Simulation summary

compound	space group	case	theory	remark	result	experiment
HgZn2SSe2	I-4m2, No. 119	-	PET-OMAD-S (machine-learned potential)	-	Voigt–Reuss–Hill shear modulus 23.51 GPa; VRH-averaged elastic modulus E 62.64 GPa; elastic stiffness coefficient c11 99.85 GPa; elastic stiffness coefficient c12 33.06 GPa; elastic stiffness coefficient c13 52.94 GPa; elastic stiffness coefficient c33 83.34 GPa	-
NbRu2	Immm, No. 71	-	PBE	-	theoretical density 10.69 g/cm^3; energy relative to the most stable decomposition products 151 meV atom⁻¹; E_coh 6.83 eV/atom; density of states at the Fermi level 1.40 per eV per atom	-
PtTeSe	P-3m1, No. 164	-	r2SCAN+D4	-	magnetic moment per atom 0.00 μ_B/atom	-
vacancy-ordered double perovskite Cs2SnCl6	-	+1% biaxial strain parallel to (001), zero out-of-plane strain	HSE06@PBE	-	calculated direct gap E_g,dir 4.049 eV	unstrained Cs2SnCl6 (Fm-3m): optical gap = 4.89 eV (powder, diffuse reflectance)
K3SiF7	P4/mbm, No. 127	-	r2SCAN+rVV10	without LO-TO splitting	top zone-centre optical mode 785 1/cm	-
TiMnAs	P4/nmm	double counting: fixed, kelvin: 600	PBEsol+DMFT at 600 K with a fixed double counting, paramagnetic	-	DMFT gap in the paramagnetic phase 0.0 eV; max. long-lived local moment m_z (DMFT, PM phase) 2.0 μB; max. local √⟨m_z²⟩ (DMFT) 2.65 μB	-
wurtzite CdSe	P63mc	-	PBE+D3(BJ)	-	electron band mass 0.06 m_e	electron mass = 0.13 m_e (mean value)
Rb2ThO3	C2/m, No. 12	temperature: 300	Boltzmann equation in r2SCAN	-	orientationally averaged κ_lat at 300 K from r2SCAN 1.44 W/(m K)	-
Cu2Al3	P-3m1	+1% biaxial strain in the (0001) plane	rVV10	-	average DOS within approximately ±0.2 eV of the Fermi level 0.296 states/eV per atom; strain energy 2.190 meV atom⁻¹; average in-plane normal stress (+ tensile, − compressive) 2.229 GPa	-
YWC2	Pnma	-	r2SCAN	-	magnetic moment per atom 0.00 μ_B/atom	-
γ-TiH	P4_2/mmc, No. 131	-	PBE	-	theoretical density 4.06 g/cm^3; energy relative to the most stable decomposition products -1 meV atom⁻¹; E_coh 4.15 eV/atom; density of states at the Fermi level 0.54 per eV per atom	-
LiUTe2	R-3m	-	HSE06	-	calculated energy band gap 0.34 eV	-